Q: What does r2SCAN+rVV10 give for Mg2CdS3 (C2/m)?
A: The energy of formation is -1.37 eV/atom.

In the lab, IrGe (Pnma) shows a formation enthalpy of -66.2 kJ/mol, or -0.343 eV per atom (by direct synthesis calorimetry).
Q: What does SOGGA give for IrGe (Pnma) (remark: doubtful: it includes the strain energy of another functional's geometry)?
A: The energy of formation is -0.35 eV/atom.